Simulation summary

With DFT (r2SCAN), we obtain for TlCu6O8Br (space group No. 225) a V/N of 12.1 Å³/atom.
Calculations on Hf3ZrNb2Al2 (space group No. 187) with DFT (r2SCAN) yield a V/N of 19.5 Å³/atom.
Calculations on Pt5NiSi3 (space group No. 38) with DFT (r2SCAN) yield a V/N of 14.0 Å³/atom.
Calculations on Ca2ScBiO6 (space group No. 225) with DFT (LDA) yield a V/N of 13.1 Å³/atom.
With DFT (r2SCAN), we obtain for CdTe2 (space group No. 205) a V/N of 31.4 Å³/atom.
With DFT (r2SCAN), we obtain for Ca2Rh2Zn3 (space group No. 12) a V/N of 19.1 Å³/atom.
Calculations on Pt2Hg3Se2Te3 (space group No. 12) with PET-OMat-S (machine-learned potential) yield a V/N of 25.3 Å³/atom.
Calculations on Mg6SnSiNF (space group No. 216) with DFT-PBEsol yield a V/N of 16.4 Å³/atom.
With DFT (r2SCAN), we obtain for La2InSbO7 (space group No. 74) a V/N of 14.2 Å³/atom.
With DFT (r2SCAN), we obtain for V2GaSn (space group No. 139) a V/N of 16.8 Å³/atom.
With TPSS, we obtain for Mg4Bi2O (space group No. 139) a V/N of 20.8 Å³/atom.
With r²SCAN+U, we obtain for BaCuFeF6 (space group No. 14) a V/N of 14.4 Å³/atom.
With HSE06+D3, we obtain for C7H8S (space group No. 4) (at 2 GPa) a V/N of 9.1 Å³/atom.
With DFT-PBEsol, we obtain for Si3C (space group No. 44) a V/N of 14.7 Å³/atom.
Calculations on GdMoO4Br (space group No. 2) with DFT (r2SCAN) yield a V/N of 18.1 Å³/atom.
Calculations on ScMg8Pd6 (space group No. 148) with DFT (r2SCAN) yield a V/N of 18.9 Å³/atom.
With r²SCAN+rVV10, we obtain for CoNb4Te4 (space group No. 55) a V/N of 26.0 Å³/atom.
In the lab, TlInTe2 (I4/mcm) shows a volume of 32.28 Å³/atom (diffraction). With DFT (r2SCAN), we obtain for tetragonal TlInTe2 a V/N of 34.1 Å³/atom.
Experimentally, Ag2Mo2O7 (P-1) has a volume of 13.37 Å³/atom (diffraction). With DFT (r2SCAN), we obtain for Ag2Mo2O7 (space group No. 12) a V/N of 15.7 Å³/atom.
Calculations on Sn2PtSSe5 (space group No. 156) (at 4 GPa) with r²SCAN+rVV10 yield a V/N of 21.9 Å³/atom.
With DFT-PBEsol, we obtain for Ta6FeRu (space group C2/m) a V/N of 16.1 Å³/atom.
Calculations on a random substitutional alloy of Co0.254Ni0.746 (space group No. 225) with DFT (r2SCAN) yield a V/N of 10.6 Å³/atom.
With r²SCAN+U+rVV10, we obtain for PbVBr4 (space group C2/m) a V/N of 30.1 Å³/atom.
Calculations on RbBa2TaO5 (space group No. 71) ((010) biaxial strain, ε = -0.8%) with DFT-PBEsol yield a V/N of 17.3 Å³/atom.
Calculations on MgNi3In2 (space group No. 65) with DFT (r2SCAN) yield a V/N of 14.7 Å³/atom.
With DFT (r2SCAN), we obtain for Ti2MoGa (space group P4/mmm) a V/N of 15.8 Å³/atom.
Calculations on Co2SnP (space group Pmmn) with DFT (r2SCAN) yield a V/N of 13.8 Å³/atom.
Calculations on Mg4MnPd5 (space group No. 123) with SevenNet-l3i5 (machine-learned potential) (remark: not the ground state) yield a V/N of 16.0 Å³/atom.
Calculations on MnNi15 (space group No. 221) with DFT-PBEsol yield a V/N of 10.5 Å³/atom.
Calculations on Ti3NbB4 (space group Pm) with DFT (r2SCAN) yield a V/N of 10.8 Å³/atom.
In the lab, Mg2SiO4 (Pnma) shows a volume of 10.37 Å³/atom (diffraction). Calculations on Mg2SiO4 (space group No. 12) with DFT-PBEsol yield a V/N of 9.1 Å³/atom.
With PET-OMAD-S (machine-learned potential), we obtain for TaV2C2 (space group R-3m) a V/N of 10.9 Å³/atom.